GaS [R-3m], sheet, 2 layers
functional: r2SCAN+rVV10
VBM depth below vacuum: 6.19 eV
expt.: GaS (P63/mmc): surface ionisation energy = 6.5 eV (ultraviolet photoemission in ultrahigh vacuum)